Simulation summary

Q: What does DFT (r2SCAN) give for LaPtSn2 (#11)?
A: The shear modulus of elasticity is 34.4 GPa, the Young's modulus (Y) is 91.3 GPa, the Poisson coefficient is 0.33, the mass per unit volume is 9.37 g/cm3, the modulus of hydrostatic compression is 85.2 GPa and the universal anisotropy factor A_U is 0.33.

Task: estimate the r²SCAN+rVV10 result for LiSn4Se5 (#12).
Answer: shear modulus of elasticity 24 GPa and Young's modulus (Y) 63 GPa

Task: estimate the DFT (r2SCAN) result for HoMoO4Cl (#12).
Answer: shear modulus of elasticity 22.6 GPa, Young's modulus (Y) 62.2 GPa, Poisson coefficient 0.37, mass per unit volume 5.03 g/cm3, modulus of hydrostatic compression 81.5 GPa and universal anisotropy factor A_U 8.2

Task: estimate the DFT (r2SCAN) result for Sc8P3NS4 (#166).
Answer: shear modulus of elasticity 77.8 GPa, Young's modulus (Y) 189 GPa, Poisson coefficient 0.21, mass per unit volume 3.56 g/cm3, modulus of hydrostatic compression 109 GPa and universal anisotropy factor A_U 0.23

Task: estimate the DFT (r2SCAN) result for SrRh12B6 (R-3m).
Answer: shear modulus of elasticity 86.6 GPa and Young's modulus (Y) 230 GPa

Q: What does DFT (r2SCAN) give for Mo2C (Pbcn)?
A: The shear modulus of elasticity is 156 GPa and the Young's modulus (Y) is 400 GPa.
Measurements on it find a shear modulus of 139 GPa (ultrasonic pulse-echo) and a Young's modulus of 351 GPa (ultrasonic pulse-echo).

Task: estimate the DFT (r2SCAN) result for Fe2HfGe (#225).
Answer: shear modulus of elasticity 123 GPa, Young's modulus (Y) 291 GPa, Poisson coefficient 0.19, mass per unit volume 11.5 g/cm3, modulus of hydrostatic compression 154 GPa and universal anisotropy factor A_U 0.00

Q: What does DFT (r2SCAN) give for CaNi6As4 (#187)?
A: The shear modulus of elasticity is 55.2 GPa, the Young's modulus (Y) is 147 GPa, the Poisson coefficient is 0.33, the mass per unit volume is 7.64 g/cm3, the modulus of hydrostatic compression is 147 GPa and the universal anisotropy factor A_U is 0.02.

Task: estimate the DFT (r2SCAN) result for BaRh2In2 (#129).
Answer: shear modulus of elasticity 20.6 GPa, Young's modulus (Y) 56.9 GPa, Poisson coefficient 0.38, mass per unit volume 8.05 g/cm3, modulus of hydrostatic compression 80.4 GPa and universal anisotropy factor A_U 0.43

Q: What does DFT (r2SCAN) give for CuAu-I-type MnPt?
A: The shear modulus of elasticity is 95 GPa and the Young's modulus (Y) is 242 GPa.

Q: What does DFT (r2SCAN) give for Hf2FeGe (#11)?
A: The shear modulus of elasticity is 63.0 GPa, the Young's modulus (Y) is 164 GPa, the Poisson coefficient is 0.30, the mass per unit volume is 11.5 g/cm3, the modulus of hydrostatic compression is 137 GPa and the universal anisotropy factor A_U is 2.6.

Q: What does DFT (r2SCAN) give for Sc4PdAl12 (Im-3m)?
A: The shear modulus of elasticity is 66.8 GPa, the Young's modulus (Y) is 163 GPa, the Poisson coefficient is 0.22, the mass per unit volume is 3.45 g/cm3, the modulus of hydrostatic compression is 96.9 GPa and the universal anisotropy factor A_U is 0.00.